Simulation summary

DD-r²SCANH predicts that SrCa2TeO6 (R-3, #148) has a calculated largest gap near EF of 6.927 eV and a calculated HOMO-LUMO energy gap ΔEHL of 6.927 eV.
r²SCAN0 predicts that rutile germanium dioxide has a calculated largest gap near EF of 5.437 eV and a calculated HOMO-LUMO energy gap ΔEHL of 5.437 eV. Measurements on it find a band gap of 4.68 eV (rutile, 10 K, optical absorption).
r²SCANh gives Sb_{In}^{×} in In2Ga2Al3Sb7 (Imm2, #44) (28-atom cell) a calculated largest gap near EF of 0.498 eV and a calculated HOMO-LUMO energy gap ΔEHL of 0.498 eV.
DFT (r2SCAN) predicts that P_{O} (next to 1 Ga and 2 Ta) in wolframite-type gallium tantalate (P2/c, #13) (1 in 16) has a calculated largest gap near EF of 1.397 eV and a calculated HOMO-LUMO energy gap ΔEHL of 0.486 eV. When undoped GaTaO4 (P2/c) is measured, the band gap is 4.61 eV (powder, diffuse reflectance).